Calculated properties

We ran r2SCAN on YAg4 (space group I4/m, No. 87) and found that its imaginary dielectric function ε2 (interband only) at 0.5 eV is 15, its imaginary dielectric function ε2 (interband only) at 0.75 eV is 18, its imaginary dielectric function ε2 (interband only) at 1 eV is 31, its imaginary dielectric function ε2 (interband only) at 1.25 eV is 35, its imaginary dielectric function ε2 (interband only) at 1.5 eV is 33 and its imaginary dielectric function ε2 (interband only) at 2 eV is 20.
When BaIn2O4 (space group P2_1/m, No. 11) is calculated with r2SCAN, the Froehlich coupling parameter of the electron polaron is 1.65, the electron polaron binding energy Ep is 93 meV, the electron polaron effective mass is 0.46 m0, the dimensionless Fröhlich hole–phonon coupling constant is 4.15 and the binding energy E_pol of a hole polaron is 244 meV.
We ran r2SCAN, for one domain at 0 K on zinc-blende beryllium monoxide and found that its absolute c-axis piezoelectric strain coefficient d33 is 0.0 pC/N.
We ran PBEsol+SOC on L21 MnCo2Sn (+1% uniaxial deformation along [110]) and found that its magnetic moment per atom is 1.3 μ_B/atom. Experiment gives unstrained MnCo2Sn (Fm-3m) a saturation moment per atom of 1.27 μB (saturation magnetisation).
When MgZn2Cl6(100) (space group C2/c, No. 15) is calculated with r2SCAN+rVV10 (remark: perhaps lowered by a distortion), the surface energy γ is 0.3 J m⁻².
When InGaAl5P7 (space group R3m, No. 160) ((0001)-plane biaxial strain: -1%) is calculated with HSE06, the V/N is 21 Å3/atom.
When TaWGeSi3 (space group P4mm, No. 99) ((100)-plane biaxial strain: +1.6%) is calculated with PBEsol, the lowest optical phonon frequency at Γ (imaginary shown as negative) is 131.0 cm^-1.
When free holes in Mg2Si5N8 (space group Cc, No. 9) is calculated with r2SCAN + SOC, the Seebeck coefficient at 900 K and a carrier concentration of 1e+18 cm⁻³ is 780 μV K⁻¹, the Seebeck coefficient at 900 K and a carrier concentration of 1e+19 cm⁻³ is 581 μV K⁻¹, the Seebeck coefficient at 900 K and a carrier concentration of 1e+20 cm⁻³ is 382 μV K⁻¹ and the Seebeck coefficient at 900 K and a carrier concentration of 1e+21 cm⁻³ is 182 μV K⁻¹.
When glassy lanthanum zirconium oxynitride (Zr/(La+Zr) = 0.29, N/(N+O) = 0.31) is calculated with r2SCAN (remark: a learned potential made the glass), the static dielectric constant ε0 is 27.935.
When Dy2NiSn6 (space group Cmmm) is calculated with r2SCAN, the reflectance at 450 nm is 53 %, the reflectance at 550 nm is 57 %, the reflectance at 633 nm is 61 % and the reflectance at 650 nm is 61 %.
We ran r2SCAN on YAsS2 (space group Cm, No. 8) (remark: doubtful) and found that its direction-averaged optical dielectric constant is 6.253 and its long-wavelength index of refraction (isotropic average) is 2.501.
When La2Zn3Al5 (space group Ibam, No. 72) is calculated with r2SCAN, the La-site Vzz is 5.31 ×10²¹ V/m², the La quadrupolar asymmetry parameter ηQ is 0.00, the size of the La NMR quadrupolar coupling CQ is 26.5 MHz and the highest La NQR frequency is 5.67 MHz.
We ran rMS-RPBEl on Si on the Sb site (Si_Sb) in Pd2InSb (space group P-6m2, No. 187) (1 out of 8) and found that its ΔE_sub is 0.6 eV.
When Y3Mg3RhZn2 (space group P-62m, No. 189) is calculated with r2SCAN, the nearest-neighbour Mg–Rh distance is 2.75 Å, the nearest-neighbour Mg–Zn distance is 2.87 Å and the nearest-neighbour Y–Rh distance is 2.96 Å.
When wolframite-type gallium orthotantalate is calculated with PBEsol, the θD from the mean sound velocity is 499.7 K.
We ran r2SCAN on Mg2Pd3As2 (space group C2/m) and found that its ΔHf is -0.6 eV/atom.
When L12 Cu3Al is calculated with r2SCAN, the occupation n_3d per Cu atom is 9.7, the occupied Cu 3d band center relative to the Fermi level is -3.53 eV, the occupation n_3p per Al atom is 2.7 and the occupied Al 3p band center relative to the Fermi level is -4.11 eV.
We ran BEEF-vdW on CsYZnSe3 (space group Cmcm, No. 63) and found that its ΔHf is -1.5 eV/atom.
When CsS(101) covered by CuScS2(11-20) is calculated with r2SCAN+rVV10 with HSE06 band edges, the valence band offset Ev(CuScS2) − Ev(CsS) is 0.696 eV and the conduction band offset Ec(CuScS2) − Ec(CsS) is -0.159 eV.
When C12H14CuN4O5 (space group C2) is calculated with HSE06, the max abs(m) in Cu atomic spheres is 0.74 μB.
When PbCd4Te2Se3 (space group Cm, No. 8) is calculated with PET-MAD-S 1.6+D3(BJ) (machine-learned potential), the θD from the mean sound velocity is 143.6 K.
When Li4Ca3Mn2N6 (space group C2/m, No. 12) is calculated with r2SCAN shifted to the HSE06 gap, the calculated energy difference ΔE (absorption onset minus band gap) is 0.10 eV, the direct absorption onset at α = 10 μm⁻¹ is 1.33 eV, the linear absorption coefficient (direct transitions, 589 nm) is 18 per μm and the η_max of an ideal 0.5 μm thick solar cell (direct transitions only) is 29.9 %.
We ran HSE06+D3 on ErH2(BH4) (space group Pban) (remark: 4f moments left out) and found that its magnetic moment per atom is 0.0 μ_B/atom.
When MgHgZn2Se4 (space group I-42m, No. 121) is calculated with r2SCAN+rVV10, the upper limit of the phonon spectrum is 329 cm^-1, the maximum ωLO(Γ) is 329 cm^-1, the ⟨ωph⟩ is 151 cm^-1, the equivalent Debye temperature for the first phonon frequency moment is 290 K, the widest gap in the phonon density of states is 54 cm^-1 and the phonon zero-point energy EZP is 28.1 meV per atom.
When SrMoF6 (space group P-1, No. 2) is calculated with r2SCAN+U shifted to the HSE06 gap, the calculated energy difference ΔE (absorption onset minus band gap) is 2.19 eV, the direct absorption onset at α = 10 μm⁻¹ is 5.88 eV, the linear absorption coefficient (direct transitions, 589 nm) is 0.00 per μm and the η_max of an ideal 0.5 μm thick solar cell (direct transitions only) is 0.3 %.
When Mg2SnSiAs4 (space group I-4, No. 82) ((100)-plane biaxial strain: +2%) is calculated with LDA, the calculated band-gap energy is 0.9 eV.
We ran r2SCAN+rVV10 on K2AgSnBr6 (space group I4/m) and found that its plasma energy ħω_p is 2.03 eV, its rms Fermi velocity ⟨v_F²⟩^(1/2) is 5.46 ×10⁵ m/s, its product of electrical resistivity ρ and carrier mean free path λ is 65.7 ×10⁻¹⁶ Ω m², its ωp,min is 1.92 eV, its ωp,max is 2.23 eV and its ρλ along the most favorable axis is 59.1 ×10⁻¹⁶ Ω m².
We ran r2SCAN on BiNiTeO6 (space group P-31c, No. 163) and found that its E_above_hull is 0.0 meV per atom, its E_coh is 4.10 eV/atom, its ρ_calc is 7.20 g/cm^3 and its energy of formation including the spin-orbit interaction is -1.115 eV/atom.
When rock-salt baria (based on the r2SCAN crystal structure) is calculated with r2SCAN with independent particles and r2SCAN's gap, at long wavelengths, the refractive index n is 2.00 and the birefringence δ is 0.000. Experiment gives it a refractive index of 1.98 (at 589.3 nm, 293 K).
We ran r2SCAN on Y2FeB (space group R3m, No. 160) and found that its Curie–Weiss θ is 314 K.
When SnTe3O8 (space group Ia-3, No. 206) is calculated with r2SCAN, the upper limit of the phonon spectrum is 847 cm^-1.
When Mg2CdSe3 (space group Cc, No. 9) (for T = 300 K) is calculated with r2SCAN+rVV10, the phonon thermal conductivity is 5.4 W/m·K, the kL (no isotope scattering) is 5.5 W/m·K, the κL at 100 nm grain size is 2.7 W/m·K, the lattice thermal diffusivity (D_lat) is 3.7 mm²/s, the heat capacity at constant volume (Cv) is 1.44 MJ/(m³ K) and the mode-heat-capacity-weighted average anharmonic linewidth as a percentage of frequency is 1.0.